{"formula": "(0001)-oriented trigonal Sr3Cu2Zn2As4 surface", "sg": "P-3m1", "case": "top layer Zn, then As", "xc": "DFT (r2SCAN)", "isotropic surface stress f (tensile positive) [N/m]": 0.8}
{"formula": "rhombohedral Fr6SnCl8", "sg": "R-3", "xc": "hybrid DFT (HSE06)", "theoretical band gap [eV]": 4.5}
{"formula": "trirutile-type magnesium ditantalate", "experiment": "refractive index 2.18 (along c, direct focusing in a polarizing microscope)", "xc": "BLYP", "remark": "of the electrons alone, at long wavelengths", "index of refraction": 2.25, "Δn": 0.107}
{"formula": "In3Ga2P5", "sg": "C2", "xc": "DFT-PBEsol", "compression modulus [GPa]": 72}
{"formula": "tetragonal MoZnAl2", "sg": "I-4m2", "xc": "DFT (r2SCAN)", "magnetic moment [Bohr magnetons per atom]": 0.0}
{"formula": "V2Ni9Pt", "sg": "P4/mmm", "xc": "DFT (r2SCAN)", "unscreened Drude plasma frequency ħω_p [eV]": 3.27, "smallest principal value of unscreened ħω_p [eV]": 1.77, "quasi-static Q_LSPR (−ε1/ε2) at 633 nm": 0.28, "opaque-surface solar absorptance α_sol [%]": 29, "luminous transmittance T_lum for a 10 nm thin film [%]": 10, "hyperbolic window width [eV]": 0.00}
{"formula": "orthorhombic CsCuScF6", "sg": "Imma", "xc": "r2SCAN+U", "magnetic moment [Bohr magnetons per atom]": 0.0}
{"formula": "monoclinic Sr2LuInTe4", "sg": "P2/m", "xc": "mBEEF", "hole effective mass (harmonic mean over directions) [m₀]": 0.363}
{"formula": "Os on diamond(111)", "xc": "r2SCAN with HSE06 band edges", "remark": "this method failed its lab check", "Ec − EF at the interface [eV]": 4.64, "EF − Ev at the interface [eV]": 0.66}
{"formula": "In2VF6", "sg": "P21/c", "xc": "r2SCAN+U", "largest local spin moment inside an integration sphere [μB]": 1.52, "stabilization energy of the best altermagnetic state over the best competing magnetic state [meV per magnetic atom]": -25}
{"formula": "monoclinic Hg2Al2S5", "sg": "C2", "xc": "DFT (r2SCAN)", "shear elastic modulus [GPa]": 19, "Young's modulus [GPa]": 49}
{"formula": "triclinic C11H9CdN7O4", "sg": "P-1", "xc": "r2SCAN+rVV10", "electron effective mass at 14° from [01−1] [m₀]": 4.4, "electron effective mass at 24° from [111] [m₀]": 6.7, "electron effective mass at 16° from [1−1−1] [m₀]": 10}
{"formula": "rhombohedral Y2MgNi9", "sg": "R3m", "xc": "DFT (r2SCAN)", "shear elastic modulus [GPa]": 65.6, "Young's modulus [GPa]": 171, "Poisson's coefficient ν": 0.31, "ρ [g/cm3]": 7.44, "bulk modulus under hydrostatic loading [GPa]": 147, "A^U": 0.26}
{"formula": "orthorhombic La2SnO2S3", "sg": "Pnma", "case": "T = 300 K", "xc": "DFT (r2SCAN)", "median group velocity of heat-carrying phonons along the direction of highest thermal conductivity [km/s]": 2.0, "median τ of heat-carrying phonons along the κ_max direction [ps]": 6.7}
{"formula": "rhombohedral RbLaIn2Br6", "sg": "R3", "xc": "DFT-PBEsol", "total (electronic + ionic) dielectric constant": 11}
{"formula": "I41/amd Mo2N(001) on Fddd Ag2SeO4(001)", "xc": "r2SCAN+rVV10 with HSE06 band edges", "remark": "this method failed a lab check: a barrier's change between two metals on one substrate", "Ec − EF at the interface [eV]": 0.37, "EF − Ev at the interface [eV]": 1.66}
{"formula": "Rb2UCl4F2", "sg": "C2/m", "xc": "r2SCAN+U shifted to the HSE06 gap", "static index of refraction (electronic only)": 1.63, "high-frequency relative permittivity": 2.66, "refractive index at 589 nm": 1.65, "static electronic birefringence": 0.073, "589 nm birefringence": 0.081, "Abbe value": 47}
{"formula": "orthorhombic Na2SrMgBi2", "sg": "Pmc21", "xc": "r2SCAN+rVV10", "n-type DOS effective mass [m₀]": 0.065, "effective density of states at the conduction band edge at 300 K [per cm³]": 4.1e+17, "energy distance from the lowest conduction band to the next [eV]": 0.88, "hole effective mass mh* [m₀]": 0.39, "hole density-of-states effective mass [m₀]": 0.69, "effective valence band density of states (300 K) [per cm³]": 1.4e+19}
{"formula": "monoclinic Y2CuHfO6", "sg": "P21/c", "xc": "DFT (r2SCAN)", "cell volume per atom [Å³ per atom]": 12}
{"formula": "tetragonal CuHg2AlS4", "sg": "I-4", "xc": "r2SCAN + SOC", "remark": "The undoped crystal's own electrons and holes change the coefficient by 10 μV/K or more up to 10¹⁹ per cm³ at 600 K and up to 10²⁰ at 900 K, and the second set's often at heavier doping and lower temperature too. Those values, of which some even have their sign reversed, hang on the gap, and on giving electrons and holes the same relaxation time. r2SCAN usually makes a gap too narrow. HSE06 gives these bands a gap of 1.33 eV", "equilibrium electron-hole pair density of the undoped crystal at 300 K [per cm³]": 7.6e+14, "equilibrium electron-hole pair density of the undoped crystal at 600 K [per cm³]": 3e+17, "equilibrium electron-hole pair density of the undoped crystal at 900 K [per cm³]": 3.1e+18}
{"formula": "tetragonal RhIr4Ga5", "sg": "P4/mmm", "xc": "DFT (r2SCAN)", "compression modulus [GPa]": 240}
{"formula": "baylissite (K2Mg(CO3)2·4H2O)", "case": "p-type transport", "xc": "HSE06 + SOC", "remark": "The holes are so heavy that they may hop rather than move in bands, which the calculation assumes", "Seebeck coefficient α for a doping density of 1e+18/cm³ at 900 K [uV/K]": 856, "Seebeck coefficient α for a doping density of 1e+19/cm³ at 900 K [uV/K]": 657, "Seebeck coefficient α for a doping density of 1e+20/cm³ at 900 K [uV/K]": 458, "Seebeck coefficient α for a doping density of 1e+21/cm³ at 900 K [uV/K]": 256}
{"formula": "monoclinic iron(IV) fluoride (FeF4)", "sg": "P21/c", "xc": "r2SCAN + SOC", "E_MAE [meV per magnetic atom]": 0.058}
{"formula": "Hf2N2Te", "sg": "Immm", "xc": "DFT (r2SCAN)", "electron mass parallel to the b-axis [m₀]": 0.30, "me* along a [m₀]": 0.32}
{"formula": "ScLiO2", "sg": "P63/mmc", "xc": "SCAN", "theoretical smallest direct gap [eV]": 4.218}
{"formula": "CuIn4SbS8", "sg": "R3m", "xc": "r2SCAN + SOC", "remark": "The undoped crystal's own electrons and holes change the coefficient by 10 μV/K or more up to 10²⁰ per cm³ at 300 K, up to 10²⁰ at 600 K and up to 10²¹ at 900 K, and the second set's often at heavier doping and lower temperature too. Those values, of which some even have their sign reversed, hang on the gap, and on giving electrons and holes the same relaxation time. r2SCAN usually makes a gap too narrow. HSE06 gives these bands a gap of 0.36 eV", "intrinsic Seebeck coefficient at 300 K [uV/K]": -32, "intrinsic Seebeck coefficient at 600 K [uV/K]": -40, "intrinsic Seebeck coefficient at 900 K [uV/K]": -49}
{"formula": "SrRuO3", "sg": "I4/mcm", "case": "Ge substituting for O (6-fold site), 1 in 24", "xc": "BEEF-vdW", "remark": "doubtful: it includes the strain energy of another functional's geometry", "energy of substitution [eV]": 6.0}
{"formula": "Ca5Si7", "sg": "P-62m", "xc": "DFT (r2SCAN)", "stiffness matrix element C11 [GPa]": 114, "stiffness matrix element C12 [GPa]": 32.7, "stiffness matrix element C13 [GPa]": 33.2, "stiffness matrix element C33 [GPa]": 135, "stiffness matrix element C44 [GPa]": 27.7}
{"formula": "monoclinic MnCoAs4", "sg": "P2/m", "xc": "rVV10", "average DOS within approximately ±0.4 eV of the Fermi level [states/eV per atom]": 0.422, "spin polarization near EF [%]": -41.74, "maximum local spin moment [μB]": 0.607}
{"formula": "monoclinic manganese(II) titanate (MnTiO3)", "sg": "C2/m", "xc": "hybrid DFT (HSE06)", "theoretical band gap [eV]": 3.7}
{"formula": "cubic Al(100) grown on tetragonal AgIn5Se8(001), lattice match 2", "xc": "r2SCAN+rVV10", "shortest nearest-neighbor distance across the interface [Å]": 2.60, "interface dipole potential [eV]": -0.196}
{"formula": "monoclinic Ta2O5(100) grown on rhombohedral RbSmS2(10-14)", "xc": "r2SCAN+rVV10", "interfacial work of separation [J m-2]": 0.68, "shortest nearest-neighbor distance across the interface [Å]": 2.38, "interface dipole potential [eV]": 0.94}